Simulation summary

Crystal	Symmetry	Case	Method	Remark	Result	observed
beta-Al2TiO5	Cmcm	-2.4% uniaxial strain along [010]	DFT (r2SCAN)	-	unit cell dimension a 3.623 Å; cell length b 9.123 Å; c-axis lattice parameter 9.696 Å; density 3.769 g/cc; average nearest-neighbor distance ⟨d_NN⟩ 1.838 Å; shortest O–X distance (X in the first shell) 1.806 Å	Al2TiO5 (orthorhombic pseudobrookite type, Cmcm): a = 3.593, b = 9.431, c = 9.637 Å (powder, 300 K, Cmcm setting, time-of-flight neutron diffraction, on the paper's own axes); unstrained Al2TiO5 (Cmcm): density 3.68 g/cm³
SrSc2HfO6	R3	-	hybrid DFT (HSE06)	-	lowest optical-branch frequency at the BZ center (negative for an imaginary mode) 113.7 cm-1	-
K4ThO4	C2/m	-	SCAN	doubtful	directionally averaged hole effective mass (harmonic mean) 3.320 m0	-
LaHfGe	I4/mmm	-	DFT (r2SCAN)	-	mean atomic volume 25.6 Å³/atom	-